First-principles data

compound, space group, case, theory, remark, result, measured
NaCl-type RbH, -, -, LDA, doubtful, directionally averaged linear coefficient of thermal expansion (CTE) at 300 K 29.30 ppm/K; thermodynamic Grüneisen parameter γth at 300 K 0.999; heat capacity Cp at 300 K 38.90 J/(mol K); S(298.15 K) 60.64 J/(mol K), -
Al2 Ge2 La1, "P-3m1, trigonal", element: Ge, "PBEsol, harmonic", -, upper bound over lower bound of the lowest phononic bandgap from DFT-PBEsol (taken as 1 without a gap) 1.26; E_ZPE from PBEsol phonons 33.5 meV per atom; harmonic lattice entropy at 298 K from PBEsol phonons 162.0 J/(mol K); average Ge vibrational frequency (PBEsol) 158 cm^-1; Ge-sublattice mean force constant with the PBEsol functional 129 N/m; DFT-PBEsol per-axis ⟨u²⟩^(1/2) of Ge at T = 0 K 0.0425 Å, -
Sb1 Sr1, "P-6m2, hexagonal", -, "r²SCAN, harmonic", -, "ω_upper/ω_lower of the lowest phonon gap (r2SCAN, 1 if none) 1; E_ZPE (r2SCAN) 18.1 meV per atom; DFT (r2SCAN) vibrational entropy at T = 298 K 91.4 J/(mol K)", -
Cd1 Mg1 S2, "P3m1, trigonal", -, PBEsol, -, lowest zone-centre optic mode frequency (negative when imaginary) 36.70 cm^-1; directionally averaged linear coefficient of thermal expansion (CTE) at 300 K 3.767 ppm/K; linear thermal expansivity normal to the c-axis at 300 K 4.583 ppm/K; αc at 300 K 2.134 ppm/K; thermodynamic Grüneisen parameter γth at 300 K 0.425; heat capacity Cp at 300 K 90.40 J/(mol K), -
Cs1 N2 V1, "Fd-3m, cubic", -, "r²SCAN+rVV10, harmonic", -, "ω_upper/ω_lower of the lowest phonon gap (r2SCAN, 1 if none) 1.29; E_ZPE (r2SCAN) 62.0 meV per atom; DFT (r2SCAN) vibrational entropy at T = 298 K 102.0 J/(mol K)", -
rock salt AgBr, "Fm-3m, cubic", -, PET-OMAD-S (machine-learned potential), -, directionally averaged linear coefficient of thermal expansion (CTE) at 300 K 27.15 ppm/K; thermodynamic Grüneisen parameter γth at 300 K 2.299; heat capacity Cp at 300 K 52.00 J/(mol K); S(298.15 K) 105.86 J/(mol K), "linear thermal expansion coefficient 34.8 10⁻⁶/K, Grüneisen parameter 2.05 (298 K), heat capacity 52.38 J/(mol K) (298 K), standard entropy 25.6 cal/(mol K) (298.15 K)"
Ge2 Mg1 Os1, "Cmcm, orthorhombic", -, "r²SCAN, harmonic", -, "ω_upper/ω_lower of the lowest phonon gap (r2SCAN, 1 if none) 1; E_ZPE (r2SCAN) 34.8 meV per atom; DFT (r2SCAN) vibrational entropy at T = 298 K 121.2 J/(mol K)", -
Ga2AlP3, I-4m2, -, PET-OMAD-S (machine-learned potential), -, lowest zone-centre optic mode frequency (negative when imaginary) 91.37 cm^-1; directionally averaged linear coefficient of thermal expansion (CTE) at 300 K 4.161 ppm/K; thermodynamic Grüneisen parameter γth at 300 K 0.563; heat capacity Cp at 300 K 129.54 J/(mol K); S(298.15 K) 151.74 J/(mol K), -
half-Heusler LiZnSb, -, temperature: 300, "self-consistent phonons (a learned potential corrected by r²SCAN, on DFT's structure as the potential relaxed it when warm)", -, "SCPH lattice vibrational free energy at 300 K (r2SCAN-corrected machine-learned force field) -23.6 meV per atom; vibrational entropy at 300 K from SCPH with an r2SCAN-corrected machine-learning potential 103.5 J/(mol K); SCPH stabilisation temperature with a machine-learned force field corrected to the r2SCAN level 0.0 K; degree of anharmonicity σ at 300 K from SCPH with a machine-learned potential corrected to r2SCAN, neglecting zero-point vibrations 0.29", -
C1 Nb1, "P-6m2, hexagonal", -, PET-OMAD-S (machine-learned potential), -, S(298.15 K) 36.42 J/(mol K), "C1 Nb1 (NaCl type, Fm-3m): standard entropy 8.38 cal/(mol K) (298 K)"
NbMo, Pm-3m, -, PET-OMAD-S (machine-learned potential), -, directionally averaged linear coefficient of thermal expansion (CTE) at 300 K 6.517 ppm/K; thermodynamic Grüneisen parameter γth at 300 K 1.651; heat capacity Cp at 300 K 47.22 J/(mol K); S(298.15 K) 61.08 J/(mol K), -
Ga1 In1 N2, "P-4m2, tetragonal", -, PBEsol, -, lowest zone-centre optic mode frequency (negative when imaginary) 146.0 cm^-1; directionally averaged linear coefficient of thermal expansion (CTE) at 300 K 4.052 ppm/K; thermodynamic Grüneisen parameter γth at 300 K 0.817; heat capacity Cp at 300 K 75.52 J/(mol K); S(298.15 K) 79.24 J/(mol K), -
Na1 S2 Y1, "R-3m, rhombohedral", -, PET-OMAD-S (machine-learned potential), -, directionally averaged linear coefficient of thermal expansion (CTE) at 300 K 24.00 ppm/K; thermodynamic Grüneisen parameter γth at 300 K 1.981; heat capacity Cp at 300 K 97.04 J/(mol K); S(298.15 K) 123.32 J/(mol K), -
Bi1 Na1 Se2, "R-3m, rhombohedral", -, PET-OMAD-S (machine-learned potential), -, lowest zone-centre optic mode frequency (negative when imaginary) 78.04 cm^-1; directionally averaged linear coefficient of thermal expansion (CTE) at 300 K 25.06 ppm/K; thermodynamic Grüneisen parameter γth at 300 K 1.769; heat capacity Cp at 300 K 101.24 J/(mol K); S(298.15 K) 175.40 J/(mol K), -
Pd1 S1, "P4₂/mmc, tetragonal", -, PBEsol, -, lowest zone-centre optic mode frequency (negative when imaginary) 110.7 cm^-1; directionally averaged linear coefficient of thermal expansion (CTE) at 300 K 3.601 ppm/K; linear thermal expansivity normal to the c-axis at 300 K 2.161 ppm/K; αc at 300 K 6.482 ppm/K; thermodynamic Grüneisen parameter γth at 300 K 0.581; heat capacity Cp at 300 K 43.84 J/(mol K), "Pd1 S1 (P42/m): heat capacity 43.64 J/(mol K) (298.15 K, adiabatic)"
Ag6 Cd1 Zn1, "Fm-3m, cubic", -, "PBEsol, quasi-harmonic to first order, at constant pressure", -, isobaric heat capacity Cp at 300 K (PBEsol) 205.6 J/(mol K), -
3R-CuAlO₂, -, -, "r²SCAN, harmonic", -, "ω_upper/ω_lower of the lowest phonon gap (r2SCAN, 1 if none) 1; E_ZPE (r2SCAN) 78.1 meV per atom; DFT (r2SCAN) vibrational entropy at T = 298 K 64.4 J/(mol K)", standard entropy 67 J/(mol K) (298 K)
rock salt TiN, "Fm-3m, cubic", -, PBEsol, -, directionally averaged linear coefficient of thermal expansion (CTE) at 300 K 6.520 ppm/K; thermodynamic Grüneisen parameter γth at 300 K 1.785; heat capacity Cp at 300 K 37.24 J/(mol K); S(298.15 K) 29.42 J/(mol K), "linear thermal expansion coefficient 9.4 10⁻⁶/K (B1-NaCl), heat capacity 37.07 J/(mol K) (rock-salt, 298 K), standard entropy 30.3 J/(mol K) (298 K)"
rosiaite-type SrSb₂O₆, -, -, PET-OMAD-S (machine-learned potential), -, lowest zone-centre optic mode frequency (negative when imaginary) 119.2 cm^-1; directionally averaged linear coefficient of thermal expansion (CTE) at 300 K 5.526 ppm/K; thermodynamic Grüneisen parameter γth at 300 K 0.622; heat capacity Cp at 300 K 171.63 J/(mol K); S(298.15 K) 183.87 J/(mol K), -
K2Sr(OH)2Se·6H2O, P4mm, -, "r²SCAN+rVV10, harmonic", -, "ω_upper/ω_lower of the lowest phonon gap (r2SCAN, 1 if none) 1.08; E_ZPE (r2SCAN) 188.8 meV per atom; DFT (r2SCAN) vibrational entropy at T = 298 K 429 J/(mol K)", -
B1 In1 N1 P1, "R3m, rhombohedral", -, PET-OMAD-S (machine-learned potential), -, lowest zone-centre optic mode frequency (negative when imaginary) 134.6 cm^-1; directionally averaged linear coefficient of thermal expansion (CTE) at 300 K 4.251 ppm/K; linear thermal expansivity normal to the c-axis at 300 K 6.123 ppm/K; αc at 300 K 0.507 ppm/K; thermodynamic Grüneisen parameter γth at 300 K 0.776; heat capacity Cp at 300 K 70.88 J/(mol K), -
NbVFe2Sb2, P-4m2, -, PBEsol, -, directionally averaged linear coefficient of thermal expansion (CTE) at 300 K 7.050 ppm/K; thermodynamic Grüneisen parameter γth at 300 K 1.656; heat capacity Cp at 300 K 137.64 J/(mol K); S(298.15 K) 164.76 J/(mol K), -
Ag2 In1 Pr1, "Fm-3m, cubic", -, "PBEsol, harmonic, at constant volume", -, isochoric heat capacity at T = 298 K from harmonic lattice dynamics (DFT-PBEsol) 98.0 J/(mol K), -
F6 Pb1 Th1, "P-6, hexagonal", element: Th, "PBEsol, harmonic", -, upper bound over lower bound of the lowest phononic bandgap from DFT-PBEsol (taken as 1 without a gap) 1.02; E_ZPE from PBEsol phonons 40.1 meV per atom; harmonic lattice entropy at 298 K from PBEsol phonons 236.8 J/(mol K); isochoric heat capacity at T = 298 K from harmonic lattice dynamics (DFT-PBEsol) 179.2 J/(mol K); average Th vibrational frequency (PBEsol) 127 cm^-1; DFT-PBEsol per-axis ⟨u²⟩^(1/2) of Th at T = 298 K 0.101 Å, -